When conduction-band electrons in chalcopyrite silver aluminum diselenide (space group #122) is calculated with r2SCAN + SOC, the maximum S²σ/τ at room temperature is 1.6 ×10¹⁰ W/(m K² s), the maximum S²σ/τ at 600 K is 4.5 ×10¹⁰ W/(m K² s) and the maximum S²σ/τ at 900 K is 8.0 ×10¹⁰ W/(m K² s).

When PtPdCu6 (space group P4/mmm) is calculated with HSE06, the D(E) averaged from about 0.2 eV below to about 0.2 eV above E<sub>F</sub> is 0.279 states/eV per atom.

We ran r2SCAN shifted to the HSE06 gap on K3NdDy2O6 (space group C2/m) (remark: 4f levels left out) and found that its optical absorption edge at 1 μm⁻¹ (direct transitions only) is 5.50 eV, its computed absorption edge offset above E<sub>g</sub> is 0.14 eV, its optical absorption edge at 10 μm⁻¹ (direct transitions only) is 5.67 eV, its linear absorption coefficient (direct transitions, 589 nm) is 0.00 per μm and its ideal solar cell efficiency for a 0.5 μm thick absorber with direct absorption only is 0.0 %.

When YCu<sub>4</sub>Sn (space group #216) is calculated with r2SCAN, the imaginary part of the dielectric constant due to interband transitions at 3 eV is 12 and the imaginary part of the dielectric constant due to interband transitions at 5 eV is 9.2.

When TaNi<sub>3</sub>S<sub>4</sub> (space group #215) is calculated with r2SCAN, the unscreened intraband plasma energy is 1.30 eV, the lowest plasmon energy is 19.82 eV, the solar energy absorption of an opaque layer is 70 %, the luminous transmittance of a 10 nm thick film is 82 % and the mean interband ε″ (800–2500 nm) is 12.

We ran r2SCAN+rVV10 on Ga<sub>4</sub>GeSb<sub>2</sub>Te (space group #121) and found that its density of states effective mass for electrons is 0.21 mₑ, its conduction band effective density of states N<sub>c</sub> at room temperature is 2.3e+18 cm⁻³, its energy separation to the next conduction band is 0.45 eV, its effective mass of holes is 0.29 mₑ, its valence band DOS mass is 0.76 mₑ and its hole effective density of states (Nv) at room temperature is 1.7e+19 cm⁻³.

When electrons in Ge3Sb4O12 (space group I-43d) is calculated with r2SCAN + SOC, the thermoelectric power (TEP) at room temperature with doping of 1e+18 per cubic centimetre is -685 μV K⁻¹, the thermoelectric power (TEP) at room temperature with doping of 1e+19 per cubic centimetre is -487 μV K⁻¹, the thermoelectric power (TEP) at room temperature with doping of 1e+20 per cubic centimetre is -292 μV K⁻¹ and the thermoelectric power (TEP) at room temperature with doping of 1e+21 per cubic centimetre is -108 μV K⁻¹.

When In<sub>2</sub>SiTe (space group #122) is calculated with r2SCAN+rVV10, the ρ is 5.08 g/cm³, the ΔE vs. competing phases is 81 meV/atom and the cohesion energy is 3.29 eV atom⁻¹.

When Na3PdH4 (space group Pmn21) is calculated with r2SCAN, the spectral reflectance R(λ) at 450 nm is 11 %, the spectral reflectance R(λ) at 550 nm is 35 %, the spectral reflectance R(λ) at 633 nm is 38 % and the spectral reflectance R(λ) at 650 nm is 37 %.

We ran r2SCAN with HSE06 band edges on the Hf<sub>2</sub>Ga<sub>3</sub>/AlN(0001) contact (remark: this method failed its lab check) and found that its Φ<sub>Bn</sub> is 2.46 eV and its Φ<sub>Bp</sub> is 3.15 eV.

When ZrNbFe<sub>4</sub>Sn<sub>2</sub> (space group #123) is calculated with rev-vdW-DF2, the atomic volume is 14.7 A^3/atom.

When Ge<sub>2</sub>Cd<sub>2</sub>STe<sub>3</sub> (space group #123) is calculated with vdW-DF2, the D(E) averaged from about 0.2 eV below to about 0.2 eV above E<sub>F</sub> is 0.301 states/eV per atom.

When MgMnAu<sub>4</sub>Al<sub>2</sub> (space group #166) is calculated with r2SCAN, the (ρλ)_max (worst transport axis) is 20.8 ×10⁻¹⁶ Ω m².

When SrCo2(PO4)2 (space group P-1) is calculated with r2SCAN+U, the first-neighbor distance r(P–O) is 1.51 Å, the first-neighbor distance r(Co–O) is 2.00 Å and the first-neighbor distance r(Sr–O) is 2.53 Å.

We ran r2SCAN on copper diphosphide (CuP<sub>2</sub>) (space group #14) and found that its vibrational contribution to the free energy at 50 K is 48 meV/atom, its vibrational contribution to the free energy at 100 K is 46 meV/atom, its vibrational contribution to the free energy at 200 K is 33 meV/atom, its vibrational contribution to the free energy at 298 K is 11 meV/atom, its vibrational contribution to the free energy at 600 K is -96 meV/atom and its vibrational contribution to the free energy at 1000 K is -295 meV/atom.

When Sc2O3 (space group Pbca) is calculated with r2SCAN, the atomic volume is 11.5 A^3/atom. When Sc2O3 (Ia-3) is measured, the volume is 11.92 Å³/atom (diffraction).

We ran r2SCAN on the (010) facet of NbPS (space group #71) (terminated by P over Nb<sub>2</sub>S<sub>2</sub>) and found that its outward shift δz of outer P atoms with respect to mid-slab is -0.03 Å.

When MnPd (space group #221) is calculated with MS2, the atomic volume is 14.3 A^3/atom. In the lab, it shows a volume of 15.63 Å³/atom (diffraction).

We ran r2SCAN on Ta<sub>8</sub>Sn (space group #164) and found that its ρ is 15.77 g/cm³, its cohesion energy is 7.43 eV atom⁻¹ and its density of states at the Fermi level is 0.997 per eV per atom.

When Rb<sub>2</sub>SrCdP<sub>2</sub> (space group #115) is calculated with r2SCAN, the conduction-band effective mass is 0.17 mₑ.

We ran r2SCAN+U on CuCrF<sub>5</sub> (space group #15) and found that its atomic volume is 12.1 A^3/atom.

When holes in ZrF4 (space group P21/c) is calculated with HSE06 + SOC (remark: The holes are so heavy that they may hop rather than move in bands, which the calculation assumes), the thermoelectric power (TEP) at 900 K with doping of 1e+18 per cubic centimetre is 916 μV K⁻¹, the thermoelectric power (TEP) at 900 K with doping of 1e+19 per cubic centimetre is 718 μV K⁻¹, the thermoelectric power (TEP) at 900 K with doping of 1e+20 per cubic centimetre is 520 μV K⁻¹ and the thermoelectric power (TEP) at 900 K with doping of 1e+21 per cubic centimetre is 321 μV K⁻¹.

When YFe<sub>4</sub>B<sub>2</sub> (space group #65) is calculated with r2SCAN, the 4d orbital population per Y atom (occupied states) is 2.2, the centre of gravity of the occupied Y 4d states with respect to the Fermi energy is -3.41 eV, the 3d orbital population per Fe atom (occupied states) is 6.7, the centre of gravity of the occupied Fe 3d states with respect to the Fermi energy is -2.73 eV, the 2p orbital population per B atom (occupied states) is 2.6 and the centre of gravity of the occupied B 2p states with respect to the Fermi energy is -3.36 eV.

We ran HSE06 on AuGaSn (space group F-43m) and found that its computed band gap E<sub>g</sub> is 0.00 eV.

We ran HSE06 + SOC on valence-band holes in Sb<sub>2</sub>OTe<sub>2</sub> (space group #12) and found that its thermoelectric power (TEP) at 600 K with doping of 1e+18 per cubic centimetre is -115 μV K⁻¹, its thermoelectric power (TEP) at 600 K with doping of 1e+19 per cubic centimetre is 216 μV K⁻¹, its thermoelectric power (TEP) at 600 K with doping of 1e+20 per cubic centimetre is 252 μV K⁻¹ and its thermoelectric power (TEP) at 600 K with doping of 1e+21 per cubic centimetre is 74 μV K⁻¹.

We ran HSE06 on CsPbNpO6 (space group Imma) and found that its computed band gap E<sub>g</sub> is 2.27 eV.

When SrLa2Ag3 (space group P4/mmm) is calculated with r2SCAN (remark: metallic, and in good metals electrons carry most of the heat), the carrier thermal conductivity at room temperature according to the Wiedemann–Franz law is 19 W/m-K, the Pugh's ratio B/G is 2.41, the speed of sound (longitudinal) is 3.21 km/s, the v<sub>t</sub> is 1.66 km/s, the mean sound velocity v<sub>m</sub> is 1.86 km/s, the Debye temperature (Θ<sub>D</sub>) is 181 K and the minimum lattice thermal conductivity κ<sub>min</sub> is 0.39 W/m-K.

We ran r2SCAN on HfTi<sub>3</sub>As<sub>4</sub> (space group #156) and found that its computed band gap including spin-orbit coupling is 0.00 eV.

We ran r2SCAN+rVV10 on V<sub>2</sub>AlC(0001) [P6<sub>3</sub>/mmc] covered by YCo<sub>5</sub>(0001) [P6/mmm] and found that its work of separation W<sub>sep</sub> is 5.46 J m⁻², its shortest nearest-neighbour distance across the interface is 2.48 Å and its CPD is -0.483 eV.

We ran r2SCAN on K<sub>2</sub>BaOsO<sub>5</sub> (space group #71) and found that its conduction-band effective mass is 1.30 mₑ.

We ran HSE06 on Y<sub>7</sub>Cu<sub>16</sub>TiO<sub>32</sub> (space group #1) and found that its ρ is 6.12 g/cm³.

When NbSn<sub>2</sub>PtS<sub>8</sub> (space group #10) is calculated with rVV10, the computed band gap E<sub>g</sub> is 0.00 eV.